SrBi3 in Immm, #71
functional: r2SCAN+rVV10
E_form: -0.47 eV per atom

K2CaSi4O10 in P-1, #2
functional: r2SCAN meta-GGA
E_form: -2.96 eV per atom

Pb2HfNbSe6 in P4/mmm
functional: SOGGA
remark: doubtful: it includes the strain energy of another functional's geometry
E_form: -0.46 eV per atom

MgGa3O in Pm-3m
functional: HSE06 hybrid DFT
E_form: -0.11 eV per atom

CuGaGeP3 in P2, #3
functional: r2SCAN+rVV10
E_form: -0.20 eV per atom

Ge3ScGaTe6 in R3m, #160
functional: HSE06 hybrid DFT
remark: doubtful: it includes the strain energy of another functional's geometry
E_form: -0.39 eV per atom

fluorite europium(II) fluoride
functional: PBE+D3
E_form: -3.81 eV per atom
experiment: formation enthalpy = -1188 kJ/mol

PdCu4Mg3Zn in Fmm2, #42
functional: r2SCAN+SOC
remark: doubtful: it includes the strain energy of another functional's geometry
E_form: -0.16 eV per atom

L12 ScPt3 in Pm-3m
functional: RPBE
E_form: -1.02 eV per atom
experiment: formation enthalpy = -380 kJ/mol, or -0.98 eV/atom

ZrCu4Ag in F-43m, #216
functional: r2SCAN meta-GGA
E_form: -0.16 eV per atom

H3P5O9 in P-1, #2, spin polarisation off
functional: r2SCAN meta-GGA
E_form: -1.63 eV per atom

Bi3O4Br in P4/mmm, #123
functional: DFT-LDA
E_form: -1.47 eV per atom

In4P3Sb in P-43m, #215
functional: PET-OMat-S+D3(BJ) (machine-learned potential)
E_form: -0.11 eV per atom

La2Ti2SiO9 in C2/m
functional: mBEEF
remark: doubtful: it includes the strain energy of another functional's geometry
E_form: -3.56 eV per atom

Cd2Mg2SSe3 in Amm2, #38
functional: DFT-LDA
remark: doubtful: it includes the strain energy of another functional's geometry
E_form: -0.92 eV per atom

Ta2SnVS8 in Pmm2
functional: HSE06+D3(BJ)
E_form: -0.92 eV per atom